Reported measurements

composition	unit cell volume (measured) [Å³]
HfOs (Pm-3m, 2 atoms per cell, diffraction)	33.98